DFT results

Formula  Symmetry  experiment  Theory  Result
Cs2GeSe4  C2/m, #12  -  r²SCAN+rVV10  theoretical lowest direct bandgap 2.07 eV
Li3LuBi2  P-3m1, #164  -  HSE06 hybrid DFT  theoretical lowest direct bandgap 0.93 eV; ρ 7.72 g/cm³; ΔE vs. competing phases -18 meV atom⁻¹
Zn2TiO4  Imma  Zn2TiO4 (cubic inverse spinel, Fd-3m): optical gap 3.56 eV (direct Tauc plot, phase assigned within multiphase powder, diffuse reflectance Tauc plot); Zn2TiO4 (spinel, Fd-3m): density 5.295 g/cm³ (X-ray density)  HSE06 hybrid DFT  theoretical lowest direct bandgap 3.53 eV; ρ 5.31 g/cm³; ΔE vs. competing phases 39 meV atom⁻¹
lithium metaborate (LiBO2)  Ima2, #46  LiBO2 (P21/c): optical gap 7.56 eV (vacuum-UV transmission cutoff), density 2.18 g/cm³  HSE06 hybrid DFT  theoretical lowest direct bandgap 6.36 eV; ρ 2.67 g/cm³; ΔE vs. competing phases 133 meV atom⁻¹
defect chalcopyrite zinc aluminum telluride  -  density 4.95 g/cm³ (defect chalcopyrite, structure uncertain)  HSEsol  theoretical lowest direct bandgap 2.52 eV; theoretical SOC-corrected band gap 2.08 eV; ρ 4.99 g/cm³; ΔE vs. competing phases -23 meV atom⁻¹
Ca2MgH4Te  P4/mmm, #123  -  HSE06 hybrid DFT  theoretical lowest direct bandgap 2.24 eV
SrZnB2O5  Pc, #7  -  DFT (PBE)  theoretical lowest direct bandgap 3.94 eV
Na2MoO3(TeO3)  R3  -  r2SCAN meta-GGA  theoretical lowest direct bandgap 3.25 eV
GaGeSbO6  P42nm, #102  -  HSE06 hybrid DFT  theoretical lowest direct bandgap 3.35 eV; ρ 6.52 g/cm³; ΔE vs. competing phases -2 meV atom⁻¹
silver tetrachloropalladate (Ag2PdCl4)  P21/c, #14  -  HSE06 hybrid DFT  theoretical lowest direct bandgap 2.09 eV
cubic cesium calcium bromide  -  -  HSE06 hybrid DFT  theoretical lowest direct bandgap 5.97 eV
Rb4HfBi2S  Pm  -  HSE06 hybrid DFT  theoretical lowest direct bandgap 0.42 eV
rock-salt copper(I) bromide  -  CuBr (F-43m): band gap 2.94 eV (298 K)  HSE06 hybrid DFT  theoretical lowest direct bandgap 3.73 eV
K4Ni3Mn5O18  P1, #1  -  r²SCAN+U  theoretical lowest direct bandgap 0.80 eV
K2TaSbO6  Imma, #74  -  HSE06 hybrid DFT  theoretical lowest direct bandgap 5.06 eV; theoretical SOC-corrected band gap 4.62 eV
K2NaAlAs2  Ibam, #72  density 2.85 g/cm³ (orthorhombic, X-ray density)  HSEsol  theoretical lowest direct bandgap 2.09 eV; ρ 2.90 g/cm³; ΔE vs. competing phases -59 meV atom⁻¹